At the DFT-r2SCAN level, the (110) face of Ni₂Co in Immm (remark: on (110), next to Co and Ni) shows a r2SCAN energy of NH₃ fragments coadsorbed on neighboring sites of -0.87 eV.
According to r2SCAN+rVV10, NpI₃ in Cmcm has a C44 of 6.5 GPa, a C55 of 21.9 GPa and a C66 of 10.4 GPa.
At the PET-OMat-S (machine-learned potential) level, AlPt₇Ge₂ in I4/mmm shows a formation enthalpy of -0.51 eV/atom.
According to PET-OMat-S+D3(BJ) (machine-learned potential), wurtzite InAs (remark: without LO-TO splitting) has a highest Γ-point phonon frequency of 209 cm-1. In experiments on InAs (P63mc), the highest zone-centre phonon is 217.2 cm⁻¹ (nanostructure, 78 K, Raman scattering).
According to PET-OMAD-S (machine-learned potential), Sc4SbS2 in Cmcm (remark: without LO-TO splitting) has a highest Γ-point phonon frequency of 403 cm-1.
According to DFT-r2SCAN, Mg12PdCu6 in Im-3 has a formation enthalpy of -0.08 eV/atom.
At the r2SCAN+U level, Cr₂FeBaO₈ in C2/m shows an electric field gradient (EFG) Vzz at barium nuclei of -16.2 ×10²¹ V/m², an electric field gradient asymmetry η at the barium nucleus of 0.05, an abs(CQ) for Ba of 92.4 MHz, a highest zero-field quadrupole resonance frequency of the Ba nuclei of 46.2 MHz, an electric field gradient (EFG) Vzz at iron nuclei of 16.6 ×10²¹ V/m² and an electric field gradient asymmetry η at the iron nucleus of 0.11.
At the DFT-r2SCAN level, SnNbScC in P3̄m1 shows a formation enthalpy of -0.63 eV/atom.
According to DFT-HSE06, C₉H₁₄CdKN₃O₁₀ in P1̄ has a calculated band-gap energy of 6.29 eV.
According to DFT-HSE06, HgKCsF₆ in P3m1 has a calculated band-gap energy of 2.52 eV.
At the HSE06+D3 level, MnVOF5·4H2O in P1 shows an average volume per atom of 9.0 Å^3/atom.
At the DFT-r2SCAN level, OsLi₃Cl₈ in C222 shows an Os spin moment magnitude (with SOC) of 1.51 μ_B.
According to rSCAN, La2AuZnSi2 in P-6m2 has a near-Fermi-level density of states (DOS, window half-width ≈ 0.2 eV) of 0.736 states/eV per atom.
At the DFT-r2SCAN level, Zn₄NiZr₅ in P4/mmm shows a formation enthalpy of -0.31 eV/atom.
According to r2SCAN+rVV10, GaMn₂NaSe₄ in Pmn2₁ has an abs(CQ) for Mn of 12.7 MHz, a highest zero-field quadrupole resonance frequency of the Mn nuclei of 3.63 MHz, an electric field gradient (EFG) Vzz at gallium nuclei of 0.42 ×10²¹ V/m², an electric field gradient asymmetry η at the gallium nucleus of 0.85, an abs(CQ) for Ga of 1.74 MHz and a highest zero-field quadrupole resonance frequency of the Ga nuclei of 0.970 MHz.
At the r2SCAN+U level, FeLiP₂O₇ in P1̄ shows a magnetization M of 0.00 μB per atom.